- tetragonal ZrSiO4 [I4_1/amd, No. 141], on the r2SCAN structure: RPA bulk modulus K 228 GPa [experiment: bulk modulus 224.5 GPa (single crystal, isothermal)]